| Compound | Space group | Case | Theory | Remark | Result | measured |
|---|---|---|---|---|---|---|
| Ruddlesden-Popper Rb2CdCl4 | - | Cd-site Li (Li_{Cd}) | r2SCAN+rVV10 with HSE06 band edges | further charges may be stable | ZPL position for electron capture by a center of charge 0 2.86 eV; relaxation energy E_rel (electron capture, initial charge 0) 1.80 eV; mean phonon energy of the q → q − 1 electron-capture transition with q = 0 26 meV; lower bound to the Huang-Rhys S factor for electron capture at a centre in charge state 0 68.4; classical ΔE_b for nonradiative electron capture at charge 0 0.16 eV; photoluminescence peak energy for radiative recombination of a conduction-band electron with the defect in charge state 0 1.06 eV | - |
| orthorhombic Y2Fe4Si3Ge | Amm2, #38 | -2.4% (001) biaxial strain | HSE06 | - | DOS near E_F (about ±0.2 eV) 0.417 states/eV per atom; strain energy 19.23 meV per atom; average in-plane stress (tensile positive) -8.660 GPa | - |
| monoclinic BiS2 | C2/m, #12 | - | G₀W₀@r2SCAN | - | calculated E_g^G₀W₀ 1.72 eV | optical gap 1.1 eV (at an unstated temperature, by UV-Vis-NIR spectroscopy) |
| Tl2GeSeTe | P21/m | - | LAK | - | calculated smallest direct gap 0.859 eV | - |
| PbSb2O6-type SrSb2O6 | P-31m | - | r2SCAN | - | Pugh's ratio B/G 2.03; P-wave velocity V_P 5.58 km s⁻¹; sound velocity v_T (shear mode) 3.04 km s⁻¹; Debye sound velocity v_D 3.40 km s⁻¹; θ_D 414 K; κ_L,min 1.1 W/m-K | - |
| orthorhombic Y5Ge6 | Cmmm, #65 | - | r2SCAN | - | plasma energy ħω_p 3.26 eV; root-mean-square Fermi velocity 4.80 ×10⁵ m/s; product of resistivity and mean free path 23.8 ×10⁻¹⁶ Ω m²; ħω_p,min 1.90 eV; maximum plasma frequency 4.68 eV; ρλ product along the best axis 11.8 ×10⁻¹⁶ Ω m² | - |
| cubic Co2Pd2O7 | Fd-3m, #227 | - | r2SCAN+U | - | electronic density of states at the Fermi level N(E_F) 0.33 per eV per atom | - |
| Ga0.1875In0.8125As/In0.25Al0.1875Ga0.5625Sb heterojunction, coherently strained to (001)-oriented Ga0.1875In0.8125As | - | - | HSE06 + spin-orbit coupling | - | conduction band offset of In0.25Al0.1875Ga0.5625Sb with respect to Ga0.1875In0.8125As 1.07 eV; valence band offset of Ga0.1875In0.8125As with respect to In0.25Al0.1875Ga0.5625Sb -0.721 eV; calculated energy gap of Ga0.1875In0.8125As 0.396 eV; calculated energy gap of In0.25Al0.1875Ga0.5625Sb 0.740 eV | - |
| orthorhombic LaPdMgGa2 | F222, #22 | - | PBEsol | doubtful: it relaxed to a cell whose proportions differ from the given one's by over 8% | formation enthalpy -0.61 eV atom⁻¹ | - |
| tetragonal MgIn2S4 | P-42m, #111 | in the MgIn2Se4 lattice | HSE06 | - | lowest q = 0 optical phonon frequency ν_opt (minus sign if imaginary) 75.41 cm^-1 | - |
| triclinic C14H11N2O11Tb | P-1, #2 | - | r2SCAN+rVV10 shifted to the HSE06 gap | 4f levels left out | lowest photon energy with direct absorption coefficient α_dir ≥ 1 μm⁻¹ 3.93 eV; calculated onset energy in excess of the band gap E_g 0.08 eV; lowest photon energy with direct absorption coefficient α_dir ≥ 10 μm⁻¹ 4.03 eV; direct absorption coefficient at 589 nm 0.00 per μm; ideal solar cell efficiency for a 0.5 μm thick absorber with direct absorption only 0.1 % | - |
| tetragonal NiPdAu2 | P4/mmm, #123 | - | r2SCAN | - | average Bader volume of Ni 10.5 Å^3; average Bader volume of Pd 15.2 Å^3; average Bader volume of Au 17.4 Å^3 | - |
| tetragonal Rh2HfAl | I4/mmm, #139 | - | r2SCAN | - | unscreened Drude plasma frequency ħω_p 4.82 eV; lowest bare plasma energy over all polarisations 2.03 eV; lowest plasmon frequency 17.25 eV; solar absorptance α_s (opaque) 45 %; daylight transmittance of a 10 nm film 27 %; energy width ΔE of the hyperbolic window 0.71 eV | - |
| monoclinic In3Al2PSb4 | C2, #5 | - | MACE-MPA-0+D3(BJ) (machine-learned potential) | without LO-TO splitting | highest phonon wavenumber at q = 0 (without LO–TO splitting) 407 cm^-1 | - |
| tetragonal YNb2Ru2 | I4/mmm, #139 | - | r2SCAN | - | n(Y 4d) per atom summed over filled states 1.8; yttrium 4d band centre (filled states only, Fermi level at zero) -2.01 eV; n(Nb 4d) per atom summed over filled states 4.1; niobium 4d band centre (filled states only, Fermi level at zero) -2.33 eV; n(Ru 4d) per atom summed over filled states 7.3; ruthenium 4d band centre (filled states only, Fermi level at zero) -2.69 eV | - |
| monoclinic C6H9N3S2 | P21, #4 | P = 1.5 GPa | GW (G₀W₀@r2SCAN) | - | calculated band gap 3.67 eV | - |